DFT results

CsLuPo2 (space group R-3m); r2SCAN+rVV10; volume 40.1 Å³ per atom
TlAcI4 (space group C2/m); r2SCAN+rVV10; volume 48.0 Å³ per atom
As2CuO4 (space group P4/ncc); HISS (remark: not the ground state); volume 13.1 Å³ per atom [observed: As2CuO4 (P42/mbc): volume = 14.65 Å³/atom (diffraction)]
BeSnSb2 (space group I-42d); HSE06+D3; volume 26.5 Å³ per atom
K2TiCl2I4 (space group C2/m); PBE0; volume 37.0 Å³ per atom
GeSbTe3 (space group R3m); rVV10; volume 31.8 Å³ per atom
ordered In2S2.5Te0.5 (space group C2/m); rev-vdW-DF2; volume 25.1 Å³ per atom
YTiB4 (space group P6/mmm); DFT-LDA; volume 9.7 Å³ per atom
ordered WSi0.25Ge1.75 (space group Imm2); DFT (PBEsol); volume 14.7 Å³ per atom
(NixMg1−x)2GeO4 (x = 0.875) (space group Fd-3m), configurationally random alloy; r2SCAN+U; volume 10.0 Å³ per atom
Ru2Sn13 (space group P-1); r2SCAN meta-GGA; volume 25.6 Å³ per atom
Al6BSb7 (space group R3m); DFT (PBEsol); volume 27.6 Å³ per atom